{"compound": "rhombohedral cadmium orthogermanate", "space_group": "R-3, #148", "method": "hybrid DFT (HSE06)", "calculated smallest valence-to-conduction band separation at the same k-point [eV]": 2.90}
{"compound": "Ag2Al2TeS3", "space_group": "C2", "system": "Ni on Al's site", "method": "r2SCAN with HSE06 band edges", "remark": "further charges may be stable", "ZPL position for electron capture by a center of charge 0 [eV]": 1.55, "relaxation energy E_rel (electron capture, initial charge 0) [eV]": 0.21, "average vibrational quantum for electron capture by a centre of charge 0 [meV]": 33, "lower bound on the HR factor for electron capture at charge 0": 6.4, "classical electron capture barrier ΔE_b (initial charge 0) [eV]": 2.12, "free-to-bound emission peak (radiative electron capture, initial q = 0) [eV]": 1.34}
{"compound": "monoclinic Ba2CaPt7B2", "space_group": "C2/m, #12", "system": "point defect Vac_Pt[0] (12-fold site), 36-atom supercell, elemental reference states", "method": "r2SCAN-L", "remark": "doubtful: it includes the strain energy of another functional's geometry", "defect formation enthalpy ΔH_f [eV]": 1.64}
{"compound": "monolayer Bi2Se3 on Bi(0001)", "method": "r2SCAN+rVV10", "unrelaxed work of adhesion [J/m²]": 0.317, "vertical separation d_z at the interface [angstrom]": 3.028, "contact work function [eV]": 4.334, "change in vacuum level upon adsorption of the 2D material [eV]": 0.368}
{"compound": "tetragonal Sr8Bi5Cl", "space_group": "I-4, #82", "method": "r2SCAN+rVV10", "calculated smallest valence-to-conduction band separation at the same k-point [eV]": 0.82, "calculated energy gap including spin-orbit interaction [eV]": 0.42}
{"compound": "Cd4OS3", "space_group": "Pmn21", "system": "(010) surface, ending in Cd over S", "method": "DFT (r2SCAN)", "calculated band gap energy at the crystal face [eV]": 1.14}
{"compound": "cubic NbMnFeCo", "space_group": "F-43m, #216", "method": "DFT (r2SCAN)", "formation enthalpy [eV per atom]": -0.06}
{"compound": "trigonal Mo2Te3S", "space_group": "P3m1, #156", "method": "r2SCAN+rVV10", "energy above the convex hull [meV per atom]": 52, "cohesive energy E_c [eV per atom]": 4.19, "mass per unit volume [g cm⁻³]": 7.15, "formation energy with SOC [eV per atom]": -0.418}
{"compound": "monoclinic Sc3Ir7Si4", "space_group": "C2/m, #12", "method": "DFT (r2SCAN)", "σ_abs/V for a small spherical nanoparticle in water at λ = 400–700 nm [μm²/μm³]": 13, "σ_abs/V for a small spherical nanoparticle in water at λ = 700–1350 nm [μm²/μm³]": 4.4}
{"compound": "NaAl(CO3)(OH)2", "space_group": "Imma", "system": "at 300 K", "method": "DFT (r2SCAN)", "50% thermal conductivity accumulation frequency [cm⁻¹]": 88, "90% thermal conductivity accumulation frequency [cm⁻¹]": 471}
{"compound": "Rh2Se3", "space_group": "R-3c", "method": "DFT (r2SCAN)", "average net Bader charge per Rh atom [e]": 0.35, "average net Bader charge per Se atom [e]": -0.23}
{"compound": "monoclinic Cd3PI2Br", "space_group": "Pm, #6", "method": "r2SCAN+rVV10", "C44 [GPa]": 7.7, "C55 [GPa]": 3.1, "C66 [GPa]": 8.6, "C15 [GPa]": -2.1, "C25 [GPa]": -1.6, "C35 [GPa]": -3.3}
{"compound": "cubic barium zirconate", "method": "revPBE", "remark": "the highest polar mode's", "TO phonon frequency at Γ [cm⁻¹]": 453}
{"compound": "cubic calcium metasilicate perovskite", "space_group": "Pm-3m, #221", "system": "at p = 9 GPa", "method": "rigid-ion Morse (force field)", "mean atomic volume [A^3/atom]": 9.3, "experiment": "CaSiO3 (P-1) at ambient pressure: volume 13.23 Å³/atom (diffraction)"}
{"compound": "monoclinic sodium hydrogen sulfide", "space_group": "P21/m, #11", "system": "in the NaHSe lattice", "method": "TASK", "calculated smallest direct gap [eV]": 5.615}
{"compound": "orthorhombic calcium nitride", "space_group": "Pbcn, #60", "method": "hybrid DFT (HSE06)", "calculated bandgap energy [eV]": 2.26, "experiment": "Ca3N2 (α, anti-bixbyite, Ia-3): band gap 1.55 eV"}
{"compound": "rhombohedral Ba7Zr(BO3)6", "space_group": "R-3, #148", "system": "point defect Vac_O, site (0.04, 0.87, 0.17), multiplicity 18, Wyckoff letter f", "method": "r2SCAN with HSE06 band edges", "N_unpaired (q = +2)": 0.00, "N_unpaired (q = +1)": 1, "N_unpaired (q = 0)": 0.00, "N_unpaired (q = -1)": 1, "N_unpaired (q = -2)": 0.00}
{"compound": "monoclinic Mg2Cd3ZnO6", "space_group": "P2/m, #10", "system": "-1.5% axial strain in the [010] direction", "method": "DFT (PBEsol)", "remark": "doubtful: the gap is so narrow that the bands may be inverted", "electron effective mass m* [m_e]": 0.18}
{"compound": "monoclinic InIrSe3", "space_group": "C2/m, #12", "method": "DFT (r2SCAN)", "indium electric field gradient (V_zz) [×10²¹ V/m²]": 14.2, "(V_xx − V_yy)/V_zz at the In site": 0.77, "size of the In NMR quadrupolar coupling C_Q [MHz]": 265, "highest In NQR frequency [MHz]": 42.1}
{"compound": "CaCu3Si2", "space_group": "P6/mmm", "method": "DFT (r2SCAN)", "density of states within about 0.2 eV of the Fermi energy [states/eV per atom]": 0.344, "modulus of rigidity (Hill average) [GPa]": 54.33, "Young's modulus (Voigt–Reuss–Hill average) [GPa]": 138.6, "elastic constant C11 [GPa]": 156.8, "elastic constant C12 [GPa]": 68.22, "elastic constant C13 [GPa]": 60.03}
{"compound": "monoclinic CaAl2F8", "space_group": "C2/c, #15", "method": "DFT (r2SCAN)", "average net Bader charge per Ca atom [e]": 1.72, "average net Bader charge per Al atom [e]": 2.64, "average net Bader charge per F atom [e]": -0.87}
{"compound": "SbS2", "space_group": "P21", "system": "121Sb Mössbauer spectrum", "method": "r2SCAN+rVV10", "mean isomer shift δ with respect to InSb [mm/s]": -5.67}
{"compound": "rhombohedral VTe2H", "space_group": "R3m, #160", "system": "point defect Va_H[0], calculated in a cell of 28 atoms", "method": "HSE06+D3(BJ)", "calculated max. energy gap near E_F [eV]": 0.715, "calculated HOMO-LUMO gap [eV]": 0.715, "total spin magnetic moment of the cell [μ_B]": 1, "largest atomic spin magnetic moment [μ_B]": 0.553}
{"compound": "monoclinic CmSbBr6", "space_group": "C2, #5", "method": "r2SCAN+rVV10 shifted to the HSE06 gap", "long-wavelength refractive index": 2.10, "electronic dielectric constant": 4.43, "real refractive index (589 nm)": 2.20, "long-wavelength refractive-index anisotropy": 0.053, "birefringence value (Δn) at λ = 589 nm": 0.063, "Abbe no.": 16}
{"compound": "tetragonal MnFe4N5", "space_group": "I-4, #82", "system": "double counting: following, bands: r2scan, kelvin: 600", "method": "r2SCAN+DMFT at 600 K, paramagnetic", "E_g (DMFT, paramagnetic) [eV]": 0.0}
{"compound": "bixbyite indium(III) oxide", "system": "migration of the Mn interstitial, q=+3, unpaired electrons: 4", "method": "DFT (r2SCAN)", "remark": "r2SCAN's barrier changed by +0.40 eV from the smaller supercell to the larger, so it may not be converged in the cell's size", "3D migration energy barrier E_m [eV]": 0.82}
{"compound": "orthorhombic Cr2Ni6Ir", "space_group": "Fmmm, #69", "method": "DFT (r2SCAN)", "nearest-neighbour Ni–Ni distance [angstrom]": 2.46, "minimum chromium–nickel bond distance d_min [angstrom]": 2.52, "minimum chromium–iridium bond distance d_min [angstrom]": 2.53}
{"compound": "Ag2CrO5", "space_group": "C2/c", "method": "DFT (r2SCAN)", "chromium electric field gradient (V_zz) [×10²¹ V/m²]": -1.14, "(V_xx − V_yy)/V_zz at the Cr site": 0.58, "size of the Cr NMR quadrupolar coupling C_Q [MHz]": 4.15, "highest Cr NQR frequency [MHz]": 2.19}
{"compound": "trigonal Ge3S4Se2", "space_group": "P3m1, #156", "method": "r2SCAN+D3(BJ)", "mean atomic volume [A^3/atom]": 20.8}
{"compound": "orthorhombic NaPdSnO4", "space_group": "Imma, #74", "method": "r2SCAN shifted to the HSE06 gap", "long-wavelength refractive index": 2.20, "electronic dielectric constant": 4.86, "real refractive index (589 nm)": 2.48, "long-wavelength refractive-index anisotropy": 0.126, "birefringence value (Δn) at λ = 589 nm": 0.273, "threshold energy for direct absorption of 1 per micrometer [eV]": 2.29}
{"compound": "amorphous Si0.35Al0.23Sc0.23Y0.19O1.51N0.11", "method": "DFT (r2SCAN)", "remark": "a learned potential made the glass", "energy of formation (E_form) [eV per atom]": -3.170}
{"compound": "ZnBeSe2", "space_group": "Cm", "system": "holes", "method": "HSE06+SOC", "Seebeck coefficient at 300 K and a carrier concentration of 1e+18 cm⁻³ [μV K⁻¹]": 432, "Seebeck coefficient at 300 K and a carrier concentration of 1e+19 cm⁻³ [μV K⁻¹]": 244, "Seebeck coefficient at 300 K and a carrier concentration of 1e+20 cm⁻³ [μV K⁻¹]": 110, "Seebeck coefficient at 300 K and a carrier concentration of 1e+21 cm⁻³ [μV K⁻¹]": 45}